Calculated properties

r2SCAN+rVV10 predicts that KYMgS3 (P21/m) has a nearest-neighbour bond length d(Mg–S) of 2.37 angstrom, a nearest-neighbour bond length d(Y–S) of 2.68 angstrom and a nearest-neighbour bond length d(K–S) of 3.19 angstrom. r2SCAN meta-GGA predicts that Hf5Ge3 (P63/mcm) has a S11 + S12 at 0 K of 2.84 1/TPa, an elastic compliance constant s13 at T = 0 K of -0.60 1/TPa and an elastic compliance constant s33 at T = 0 K of 3.91 1/TPa. DFT-LDA gives ZrCoNiSi2 (I-4m2) (+2% [001] uniaxial strain) a net magnetization of 0.0 μB per atom. r2SCAN meta-GGA gives Y2ScSbO7 (Imma) a one-dimensional r.m.s. amplitude of vibration of yttrium atoms at 298 K of 0.078 angstrom, a one-dimensional r.m.s. amplitude of vibration of scandium atoms at 298 K of 0.062 angstrom, a one-dimensional r.m.s. amplitude of vibration of antimony atoms at 298 K of 0.050 angstrom and a one-dimensional r.m.s. amplitude of vibration of oxygen atoms at 298 K of 0.078 angstrom. GGA-PBEsol predicts that rhombohedral LaAlO3 (R-3c) has a lowest q = 0 optical phonon frequency ν_opt (minus sign if imaginary) of 28.16 cm^-1, a lattice thermal conductivity (κxx + κyy + κzz)/3 at 300 K of 8.140 W m-1 K-1, a lattice thermal conductivity κ⊥ (normal to c) at 300 K of 7.436 W m-1 K-1, a c-axis lattice thermal conductivity at 300 K of 9.548 W m-1 K-1 and a mean phonon thermal conductivity κph at 300 K, excluding phonon-isotope scattering of 8.148 W m-1 K-1. Experimentally, LaAlO3 (R-3c) has a thermal conductivity of 0.32 W/(cm K), or 32 W/(m K) (single crystal, substrate at superconducting YBCO bolometer operating temperature), a thermal conductivity of 9 W/(m K) (295 K) and a thermal conductivity of 11.5 W/(m K) (295 K, dc heated bar). PET-OMat-S+D3(BJ) (machine-learned potential) predicts that monoclinic GaTe (C2/m) has a lowest q = 0 optical phonon frequency ν_opt (minus sign if imaginary) of 36.78 cm^-1. r2SCAN meta-GGA predicts that NbVMoRu (P4mm) has a formation energy of -0.2 eV atom⁻¹. r2SCAN+rVV10 predicts that a statistically disordered mixed crystal of Nb0.75W0.25S2 (R3m) (remark: The cell didn't keep the structure that is given, since the atoms of one kind of site moved 0.49 Å together, its atoms lie 0.40 Å (rms) from their sites and it was strained by 18%, so its values are those of a distorted form) has a mean abs. μ_spin in Nb spheres of 0.18 μB and a mean abs. μ_spin in W spheres of 0.05 μB. HSE06 hybrid DFT predicts that Mg2FeO3(OH)2 (P63/mmc) has a calculated VBM–CBM gap of 2.3 eV. r2SCAN + SOC predicts that electrons in cubic CsSnBr3 (Pm-3m) (remark: The undoped crystal's own electrons and holes change the coefficient by 10 μV/K or more up to 10¹⁸ per cm³ at 600 K and up to 10¹⁹ at 900 K, and the second set's often at heavier doping and lower temperature too. Those values, of which some even have their sign reversed, hang on the gap, and on giving electrons and holes the same relaxation time. r2SCAN usually makes a gap too narrow. HSE06 gives these bands a gap of 0.34 eV) has a maximum power factor divided by relaxation time at 300 K of 4.5 ×10¹⁰ W/(m K² s), a maximum power factor divided by relaxation time at 600 K of 19 ×10¹⁰ W/(m K² s) and a maximum power factor divided by relaxation time at 900 K of 43 ×10¹⁰ W/(m K² s). r2SCAN meta-GGA predicts that V4SnGeN2 (P-6m2) has an asymptotic Curie temperature of -658 K. r2SCAN meta-GGA gives SrCaSn2O6 (Pmn21) an elastic constant C44 of 86.5 GPa, an elastic constant C55 of 83.1 GPa and an elastic constant C66 of 95.9 GPa. r2SCAN + SOC predicts that YAg3Te3 (R-3) has a thermoelectric power of the undoped crystal at 600 K with density-of-states scattering of 676 uV/K and a thermoelectric power of the undoped crystal at 900 K with density-of-states scattering of 519 uV/K. r2SCAN meta-GGA gives Cr3Rh (Pm-3n) a formation energy of 0.1 eV atom⁻¹. HSE06 hybrid DFT predicts that Rb2SrCaAs2 (P-4m2) has a calculated VBM–CBM gap of 1.8 eV. r2SCAN meta-GGA predicts that V2FeSi (Ama2) has an elastic constant C11 of 330 GPa, an elastic constant C12 of 86.2 GPa, an elastic constant C13 of 86.4 GPa, an elastic constant C22 of 328 GPa, an elastic constant C23 of 129 GPa and an elastic constant C33 of 329 GPa. r2SCAN meta-GGA predicts that La3Zn4In4 (Immm) has an electric field gradient Vzz at In of -3.42 ×10²¹ V/m², an electric field gradient asymmetry η at the indium nucleus of 0.37, an absolute value of eQV_zz/h at the indium nucleus of 63.8 MHz and a highest In NQR frequency of 10.5 MHz. GGA-PBEsol gives SrIr2Ge2 (Fmmm) a cell volume per atom of 19 Å³/atom. r2SCAN meta-GGA gives Li3WO3F3 (R3) a lowest q = 0 optical phonon frequency ν_opt (minus sign if imaginary) of 162.6 cm^-1, an average ε∞ of 2.759, an isotropically averaged refractive index n(λ → ∞) of 1.661 and a linear birefringence (e-ray index minus o-ray index) of -0.117. r2SCAN+rVV10 gives WSe2 (P63mc) a valence-band hole effective mass within the ab plane of 0.84 mₑ and an effective hole mass along the crystallographic c axis of 0.85 mₑ. Measurements on WSe2 (1H monolayer, P63/mmc) find a hole mass of 0.4 m_e (monolayer, doped, scanning SET compressibility). Measurements on WSe2 (monolayer, P63/mmc) find a hole mass of 0.45 m_e (monolayer, temperature dependence of Shubnikov-de Haas oscillation amplitude). HSE06 hybrid DFT predicts that YAsO3 (P21/c) has a calculated VBM–CBM gap of 4.0 eV. r2SCANh gives Nb3Sb2Te5 (Pm-3m) a net magnetization of 0.0 μB per atom. r2SCAN meta-GGA gives Zr8MnNi (C2/m) (+0.75% [010] uniaxial strain) a cell volume per atom of 20 Å³/atom. r2SCAN+rVV10 gives amorphous 51SiO2–25GeO2–24SrO (mol%) (remark: a learned potential made the glass; this method failed its lab check; its conductivities tend to be low) a kAF (T = 100 K) of 0.365 W m-1 K-1, a kAF (T = 150 K) of 0.470 W m-1 K-1, a kAF (T = 200 K) of 0.539 W m-1 K-1, a kAF (T = 250 K) of 0.587 W m-1 K-1, a kAF (T = 400 K) of 0.670 W m-1 K-1 and a kAF (T = 500 K) of 0.700 W m-1 K-1. r2SCAN+rVV10 gives a-Si0.66Al0.34O1.012N0.545 (remark: a learned potential made the glass) an average BEC of Al of 2.76 e, an average BEC of N of -2.16 e, an average BEC of O of -1.85 e and an average BEC of Si of 3.18 e. r2SCAN with HSE06 band edges predicts that the Sb/diamond(111) interface (remark: this method failed its lab check) has an n-SBH of 3.79 eV and a p-SBH of 1.51 eV. r2SCAN meta-GGA predicts that Ac3Ga2RhO9 (P-3m1) has a me* of 0.67 mₑ. r2SCAN meta-GGA predicts that LaMgAgSn2 (I-4m2) has a PDOS(EF) of lanthanum 5d orbitals per eV per atom of La of 1.35, a PDOS(EF) of lanthanum 4f orbitals per eV per atom of La of 0.22, a PDOS(EF) of silver 4d orbitals per eV per atom of Ag of 0.091, a PDOS(EF) of tin 5s orbitals per eV per atom of Sn of 0.12 and a PDOS(EF) of tin 5p orbitals per eV per atom of Sn of 0.44. r2SCAN and r2SCAN+rVV10 gives HgBeTe2 (Cm) a static εr of 14. r2SCAN+rVV10 predicts that BaCu2O2(001)/InGaAs2(100) [zincblende (110)], fit 2 has an interface separation energy of 0.937 J m-2, a shortest film–substrate distance of 2.07 angstrom and a potential step due to the interface dipole of -2.51 eV. r2SCAN shifted to the HSE06 gap gives NaCd2ScF8 (Cmmm) an optical absorption edge at 1 μm⁻¹ (direct transitions only) of 7.07 eV, a calculated optical absorption onset relative to Eg of 0.47 eV, an optical absorption edge at 10 μm⁻¹ (direct transitions only) of 7.96 eV, a direct absorption coefficient at 589 nm of 0.00 per μm and an ideal solar cell efficiency for a 0.5 μm thick absorber with direct absorption only of 0.0 %. r2SCAN meta-GGA gives Na2NiH6 (Fm-3m) an energy required to liberate one H2 molecule of 0.41 eV per molecule and a relative mass loss Δm/m0 for the first H2 release step of 0.91 %.